Calculated properties

## Sr2HgSn (P4/mmm)
r2SCAN meta-GGA results
volume: 32.5 Å³/atom

## Rb2HfClBr5 (I4mm)
WC results
volume: 32.7 Å³/atom

## antiperovskite Mn3ZnN
mBEEF results
volume: 12.3 Å³/atom
measured: volume 11.88 Å³/atom (diffraction)

## trigonal Pd2AuAgSn4 (P-3m1), under uniaxial strain of +1.5% in the [0001] direction
HSE06 hybrid DFT results
volume: 21.5 Å³/atom

## trigonal CsLiZnF6 (P312)
r2SCAN+D3(BJ)-ATM results
volume: 16.2 Å³/atom

## Cr2PdTe6 (P-31m), at 2 GPa
DFT (PBEsol) results
volume: 23.4 Å³/atom

## tetragonal In4SbSe3 (I4/mmm)
PET-OMAD-S (machine-learned potential) results
volume: 25.0 Å³/atom

## K2ScPuS4 (P2/m)
r2SCAN+rVV10 results
volume: 24.8 Å³/atom

## tetragonal CuAuSn (I4/mmm), under uniaxial strain of +4.5% in the [110] direction
AM05 results
volume: 17.9 Å³/atom

## monoclinic Ag4AuIn (C2/m)
r2SCAN meta-GGA results
volume: 18.0 Å³/atom

## hexagonal La6AgIn2 (P-62m)
r2SCAN meta-GGA results
volume: 32.8 Å³/atom

## CBi2 (Fmmm)
r2SCAN+rVV10 results
volume: 30.1 Å³/atom

## zinc blende CdS
PET-OMAD-S (machine-learned potential) results
volume: 24.7 Å³/atom
measured: volume 24.81 Å³/atom (diffraction)

## Pd2PtAu (R-3m)
r2SCAN meta-GGA results
volume: 15.6 Å³/atom

## monoclinic Pd8PtTe2 (C2/m)
r2SCAN meta-GGA results
volume: 16.7 Å³/atom

## ZrIrSn (P-62c)
DFT-LDA results
volume: 18.4 Å³/atom
measured: ZrIrSn (P-62m): volume 18.88 Å³/atom (diffraction)

## B20-type MnGe
r2SCAN meta-GGA results
volume: 13.8 Å³/atom

## WO3 (Pbcm)
r2SCAN meta-GGA results
volume: 14.0 Å³/atom
measured: WO3 (P21/c): volume 13.22 Å³/atom (diffraction)

## monoclinic RbKCuAs (P21/m)
r2SCAN+rVV10 results
volume: 28.5 Å³/atom

## orthorhombic ZrPt (Cmcm)
r2SCAN+D3 results
volume: 18.9 Å³/atom
measured: ZrPt (Pm-3m): volume 18.13 Å³/atom (diffraction)

## monoclinic FePTe (P21/c)
r2SCAN meta-GGA results
volume: 16.6 Å³/atom

## tetragonal VAgGa (P4/nmm)
r2SCAN+SOC results
volume: 15.1 Å³/atom

## tetragonal KAlO2 (I-42d)
DFT (PBEsol) results
volume: 14.3 Å³/atom
measured: KAlO2 (Pbca): volume 14.35 Å³/atom (300 K, diffraction)

## ZnCdS2 (I-42d)
vdW-DF results
volume: 24.6 Å³/atom